Calculated properties

## CaRuIr2Ga4 (R-3m)
r2SCAN results
bare conduction-electron plasma energy Ep: 3.85 eV
lowest unscreened intraband plasma energy over electric-field directions: 1.43 eV
lowest-energy plasmon: 18.09 eV
solar absorptance of an opaque sample: 47 %
visible light transmission (VLT) through a 10 nm film: 24 %
width of the energy range where the principal components of Re ε differ in sign: 0.27 eV

## BiNbO4 (Cmc21)
r²SCAN shifted to the HSE06 gap results
long-wavelength refractive index: 2.35
ε∞: 5.52
refractive index at 589 nm: 2.45
long-wavelength refractive-index anisotropy: 0.079
refractive-index anisotropy at 589 nm: 0.102
Abbe's number: 19

## Al2LiSbTe2 (I-4m2)
HSE06 results
computed Eg: 2.0 eV

## AlCaIO6 (P312)
r2SCAN results
shear modulus G: 64 GPa
elastic modulus: 161 GPa

## Ag6Au5 intermetallic (C2/m)
r2SCAN results
mean Ag Bader volume: 17.0 Å^3
mean Au Bader volume: 19.3 Å^3

## GeSe2F5 (C2/m), (20-1) surface, F termination above F and Se
r²SCAN+rVV10 results
Δz of surface F (positive away from the slab center): 0.00 Å

## KHC4O4Cl2 (P1)
r2SCAN results
remark: signs depend on the cell's orientation
second-harmonic generation coefficient d23: -0.07 pm/V
second-harmonic generation coefficient d12: 0.03 pm/V
second-harmonic generation coefficient d14: 0.02 pm/V
second-harmonic generation coefficient d16: 0.02 pm/V

## MgNi2In2 (P-3m1)
r2SCAN results
shear modulus G: 50.4 GPa
elastic modulus: 129 GPa
Poisson ratio: 0.28
D_calc: 7.23 g/cm3
bulk modulus under hydrostatic loading: 96.0 GPa
universal anisotropy index (5G_V/GR + KV/KR − 6): 0.22

## Ti6AlSi (titanium aluminum silicide) (P-6m2), (10-11) surface, 2 Ti termination above 2 Ti and TiSi
r2SCAN results
E_vac − EF: 3.8 eV

## corundum (alumina), magnesium incorporated on the aluminum sublattice paired with gallium incorporated on the aluminum sublattice
HSE06 results
remark: some electrons of Ga_Al–Mg_Al(-3) may be the host's own
total magnetic moment in charge state -3: 0 μB

## nickel carbide (01-12) (R-3c) on copper(111) (Fm-3m)
r²SCAN+rVV10 results
ideal work of separation (W_sep): 3.91 J/m²
minimum interfacial distance: 2.38 Å
work function difference (Ni3C minus Cu): -0.0179 eV

## P63/mmc AlTi4N3(0001) on R-3m NaRhO2(0001)
r²SCAN+rVV10 with HSE06 band edges results
remark: this method failed a lab check: a barrier's change between two metals on one substrate
Schottky barrier Φn: 2.07 eV
Schottky barrier Φp: 1.17 eV

## zircon-type ytterbium phosphate
vdW-DF-cx results
average volume per atom: 12 Å^3/atom
experimental value: volume = 11.52 Å³/atom (diffraction)

## Ta2RuB2 (tantalum ruthenium boride) (P4/mbm)
r2SCAN results
DOS(EF): 0.35 per eV per atom

## Li4GaBr5 (lithium gallium bromide) (P3m1)
r²SCAN+rVV10 shifted to the HSE06 gap results
ordinary refractive index at 589 nm: 1.82
nc(589 nm): 1.87

## Hf2Te(001) (C2/m) on indium phosphate (001) (Cmcm)
r²SCAN+rVV10 results
remark: this method failed a lab check: work of separation
ideal work of separation (W_sep): 1.57 J/m²